According to MACE-MPA-0 (machine-learned potential), CdZn₂STe₂ in I4̄m2, tetragonal (remark: without LO-TO splitting) has an ω_max(Γ) of 235 cm^-1.
At the GGA-PBEsol level, YCuMnGe₂ in I4̄m2, tetragonal (-1.5% uniaxial strain along [110]) (remark: without LO-TO splitting) shows an ω_max(Γ) of 273 cm^-1.
At the r2SCAN+D4 level, Bi2MnTe4 in R-3m (remark: without LO-TO splitting) shows an ω_max(Γ) of 157 cm^-1.
At the r2SCAN meta-GGA level, Ga2Al3N5 in I4/mmm (+2.4% shear strain between [110] and [001]) (remark: without LO-TO splitting) shows an ω_max(Γ) of 800 cm^-1.
According to DFT-LDA, RbVCl₃ in P6₃/mmc, hexagonal (remark: not the ground state; without LO-TO splitting) has an ω_max(Γ) of 359 cm^-1.
At the SevenNet-l3i5 (machine-learned potential) level, MnSi₂ in P4/mmm, tetragonal (remark: without LO-TO splitting) shows an ω_max(Γ) of 501 cm^-1.
According to r2SCAN meta-GGA, CsSrBr3 in Pnma (remark: without LO-TO splitting) has an ω_max(Γ) of 178 cm^-1.
According to HSE06 hybrid DFT, La₃In₂ in Immm, orthorhombic (-3.6% biaxial strain in the (010) plane, other dimensions held) (remark: without LO-TO splitting) has an ω_max(Γ) of 163 cm^-1.
According to HISS, Rh₃Co in Pm3̄m, cubic (remark: doubtful; without LO-TO splitting) has an ω_max(Γ) of 222 cm^-1.
At the SevenNet-0 (machine-learned potential) level, Li₃Te₂ in P4mm, tetragonal (remark: without LO-TO splitting) shows an ω_max(Γ) of 343 cm^-1.
At the r2SCAN meta-GGA level, ordered AlP₀.₂₅As₀.₇₅ in Pmm2, orthorhombic (-4.5% uniaxial strain along [001]) (remark: without LO-TO splitting) shows an ω_max(Γ) of 428 cm^-1.
According to GGA-PBEsol, Ba2MgS3 in P-3m1 (remark: without LO-TO splitting) has an ω_max(Γ) of 290 cm^-1.
According to PET-OMat-S (machine-learned potential), NiAs-type BaO in P6₃/mmc, hexagonal (remark: without LO-TO splitting) has an ω_max(Γ) of 410 cm^-1. In experiments on BaO (Fm-3m), the highest zone-centre phonon is 146 cm⁻¹ (infrared TO mode).
According to GGA-PBEsol, rock-salt SrO in Fm3̄m, cubic (remark: without LO-TO splitting) has an ω_max(Γ) of 205 cm^-1. As measured, it has a highest zone-centre phonon of 224 cm⁻¹.
At the GGA-PBEsol level, ordered Sr₀.₅Ca₀.₅S in R3̄m, rhombohedral (remark: without LO-TO splitting) shows an ω_max(Γ) of 254 cm^-1.
According to PET-OMAD-S (machine-learned potential), Pb₂Mg₂S₃Se in R3̄m, rhombohedral (on the lattice of Pb2Cd2S3Se) (remark: without LO-TO splitting) has an ω_max(Γ) of 304 cm^-1.
At the PET-OMat-S (machine-learned potential) level, Hf₂Nb₂Cu in I4/mmm, tetragonal (remark: without LO-TO splitting) shows an ω_max(Γ) of 215 cm^-1.
According to SOGGA11, V₂Fe in P3̄m1, trigonal (remark: without LO-TO splitting) has an ω_max(Γ) of 285 cm^-1.
According to r2SCAN meta-GGA, Mg₂Cu in Fm3̄m, cubic (remark: without LO-TO splitting) has an ω_max(Γ) of 249 cm^-1.
According to SevenNet-l3i5 (machine-learned potential), MgCd₃S₂Se₂ in R3m, rhombohedral (remark: without LO-TO splitting) has an ω_max(Γ) of 293 cm^-1.
At the r2SCAN meta-GGA level, FeSn₄ in P4/mcc, tetragonal (remark: doubtful; without LO-TO splitting) shows an ω_max(Γ) of 243 cm^-1.
According to MACE-MPA-0 (machine-learned potential), CuSnZn₂O₄ in Pmm2, orthorhombic (remark: without LO-TO splitting) has an ω_max(Γ) of 483 cm^-1.
According to r2SCAN meta-GGA, Sr₂PbZrO₆ in P2₁/c, monoclinic (remark: without LO-TO splitting) has an ω_max(Γ) of 712 cm^-1.
At the GGA-PBEsol level, MnFePtGa in F4̄3m, cubic (remark: without LO-TO splitting) shows an ω_max(Γ) of 235 cm^-1.